DFT results

crystal & symmetry & theory & remark & result & expt. \\
\hline
tetragonal barium iron tantalum oxide (Ba₂FeTaO₆) & P4/mmm, No. 123 & MACE-MPA-0 (machine-learned potential) & not the ground state & V/N 13.9 Å3/atom & - \\
hexagonal molybdenum gallium carbide (Mo₂Ga₂C) & P6₃/mmc, No. 194 & HSE06 & - & computed band gap 0.00 eV & band gap 0 eV (metallic, no gap) \\
monoclinic KYSiS₄ & P2₁, No. 4 & an estimate of Ce³⁺'s light (PBEsol ΔSCF and a learned potential's force constants) & - & estimated Ce³⁺ Stokes shift 0.28 eV; est. emission FWHM per band (Ce³⁺ doublet, 300 K) 211 meV & - \\
rhombohedral tungsten oxide (WO₂) & R3m, No. 160 & vdW-DF-cx & - & V/N 11.4 Å3/atom & WO2 (P21/c): volume 11.09 Å³/atom (diffraction) \\